Computed values

When AuGaSn in P-1 is calculated with DFT (r2SCAN), the product of resistivity and electron mean free path along the least favourable axis is 20.6 ×10⁻¹⁶ Ω m². When La$_{3}$Si$_{2}$ in P4/mbm, no. 127 is calculated with DFT (r2SCAN), the Curie temperature T$_{C}$ is 42 K, the magnetic ordering temperature in the mean-field approximation is 59 K, the Curie–Weiss temperature is 57 K and the magnon energy bandwidth is 240 meV. We ran DFT (r2SCAN) on TmRu$_{4}$B$_{4}$ in I4$_{1}$/acd, no. 142 and found that its lightness (L*) is 79, its redness (a*) is -1, its b* value is 3 and its CIE 1976 a,b chroma is 3. When strontium copper borate(112) surface in I4/mcm, no. 140 (top layer O (out of 3 O), then B, 2 O, Cu, 2 O (out of 3 O) and Sr$_{2}$Cu$_{2}$B$_{2}$O$_{2}$) is calculated with DFT (r2SCAN), the surface energy σ is 0.73 J m-2. We ran DFT (r2SCAN) on Pt$_{6}$SnPb$_{5}$ in R32, no. 155 (-2.25% (0001) biaxial strain) and found that its unit-cell edge length a is 7.263 Å, its cell length c is 16.81 Å, its crystallographic density D$_{x}$ is 15.09 g/cm^3, its mean distance to the closest neighbouring atom is 2.746 Å, its shortest Pb–neighbor distance in the first coordination shell is 2.758 Å and its first-shell Pb bond distance (max.) is 2.865 Å. We ran mBEEF on Ni$_{12}$AlSi$_{3}$ in P4/mmm, no. 123 and found that its heat of formation is -0.47 eV/atom. We ran r²SCAN+rVV10 on C$_{26}$H$_{24}$Cl$_{6}$Ga$_{2}$P$_{2}$ in P$\bar{1}$, no. 2 and found that its mean atoms-in-molecules (AIM) charge on Ga is 1.48 e, its mean atoms-in-molecules (AIM) charge on C is -0.18 e, its mean atoms-in-molecules (AIM) charge on P is 1.81 e, its mean atoms-in-molecules (AIM) charge on H is 0.08 e and its mean atoms-in-molecules (AIM) charge on Cl is -0.62 e. When Al substituting for Si paired with P substituting for Si ($\mathrm{Al_{Si}}$–$\mathrm{P_{Si}}$) in 3C-carborundum is calculated with hybrid DFT (HSE06), the association energy ($\mathrm{Al_{Si}}$[1−] + $\mathrm{P_{Si}}$[1+] → ($\mathrm{Al_{Si}}$-$\mathrm{P_{Si}}$)[0], positive means attraction) is 0.49 eV. We ran DFT (r2SCAN) on garnet-type Ca$_{3}$Zn$_{3}$Te$_{2}$O$_{12}$ and found that its magnitude of the Zn quadrupole coupling constant is 5.55 MHz, its max. NQR freq. (Zn) is 1.67 MHz, its EFG V$_{zz}$ (Te) is -0.115 ×10²¹ V/m², its η of the EFG at Te is 0.00, its EFG V$_{zz}$ (O) is 11.1 ×10²¹ V/m² and its η of the EFG at O is 0.35. When Ba$_{2}$Cu$_{5}$Al$_{5}$ in Amm2, no. 38 is calculated with DFT (r2SCAN), the volume is 19.1 Å³/atom. We ran r²SCAN+rVV10 on Cs$_{2}$In$_{6}$Ge$_{3}$Te$_{14}$ in P$\bar{3}$m1, no. 164 and found that its effective mass of conduction electrons within the a–b plane is 0.21 m_0 and its electron effective mass m$_{e}$* along the c direction is 4.3 m_0. When Mg$_{2}$RhAl$_{3}$ in R$\bar{3}$m, no. 166 is calculated with PET-MAD-S 1.6 (machine-learned potential), the volume is 16.7 Å³/atom. We ran DFT (r2SCAN) on Pr3UO6Cl3 in P63/m and found that its shear elastic modulus is 46.0 GPa, its modulus of elasticity is 118 GPa, its Poisson's ratio (μ) is 0.28, its crystallographic density D$_{x}$ is 6.60 g/cm^3, its bulk modulus (K) is 90.5 GPa and its A$_{U}$ is 0.23. We ran DFT (r2SCAN) on Zn$_{2}$MnPd$_{2}$O$_{8}$ in C2/m, no. 12 and found that its slope of E$_{g}$ versus pressure is 15.3 meV/GPa, its computed band-gap deformation potential dE_g/d ln V is -2.27 eV, its computed hydrostatic deformation potential of the lowest direct gap (dE/d ln V) is -2.08 eV, its volume scaling exponent of the magnetic moment is 0.24 and its bulk modulus (K) is 148 GPa. We ran r²SCAN+U on Rb3MoF6 in P21/c and found that its average Bader volume per Rb atom is 26.4 Å^3, its average Bader volume per Mo atom is 12.9 Å^3 and its average Bader volume per F atom is 17.2 Å^3. We ran r²SCAN with HSE06 band edges on K on Ba's site in BaSb2O6 in P-31m (remark: further charges may be stable) and found that its number of unpaired electrons per defect of charge 0 is 1 and its number of unpaired electrons per defect of charge -1 is 0.00. When B1 strontium monoxide is calculated with RPA@r²SCAN, the heat of formation is -3.03 eV/atom. Experiment gives SrO (Fm-3m) a formation enthalpy of -592 kJ/mol (298 K, Kubaschewski thermochemical tables). We ran DFT (r2SCAN) on GeS2 in I-42d and found that its stiffness coefficient c$_{11}$ is 45.6 GPa, its stiffness coefficient c$_{12}$ is -0.7 GPa, its stiffness coefficient c$_{13}$ is 24.9 GPa, its stiffness coefficient c$_{33}$ is 44.9 GPa, its stiffness coefficient c$_{44}$ is 28.1 GPa and its stiffness coefficient c$_{66}$ is 12.4 GPa. We ran hybrid DFT (HSE06) on As2TeI in R-3m and found that its computed energy band gap is 0.20 eV. When NbVRh$_{4}$Sn$_{2}$ in Cmmm, no. 65 is calculated with PET-OMat-S (machine-learned potential) (remark: not the ground state), the heat of formation is -0.42 eV/atom. When trigonal Li$_{2}$ZrF$_{6}$(10$\bar{1}$0) deposited on tetragonal CuInS$_{2}$(101) is calculated with r²SCAN+rVV10 with HSE06 band edges, the valence band offset of Li$_{2}$ZrF$_{6}$ with respect to CuInS$_{2}$ is -4.75 eV and the conduction band offset of Li$_{2}$ZrF$_{6}$ with respect to CuInS$_{2}$ is 3.05 eV. We ran hybrid DFT (HSE06) on silver gallium ditelluride in Pna2$_{1}$, no. 33 and found that its volume is 30.9 Å³/atom. When AgGaTe2 (I-42d) is measured, the volume is 29.51 Å³/atom (diffraction). When C$_{15}$H$_{13}$ClN$_{4}$O$_{2}$ in P$\bar{1}$, no. 2 is calculated with r²SCAN+rVV10, the carbon 2p occupation number per atom is 2.6, the occupied C 2p band centre relative to the VBM is -5.16 eV, the hydrogen 1s occupation number per atom is 0.6, the occupied H 1s band centre relative to the VBM is -5.92 eV, the oxygen 2p occupation number per atom is 4.7 and the occupied O 2p band centre relative to the VBM is -3.74 eV. We ran PET-OMAD-S (machine-learned potential) on CdPbSn$_{2}$S$_{3}$Se in Pm, no. 6 and found that its min. optical phonon freq. at Γ (imag. as negative) is 26.84 cm-1.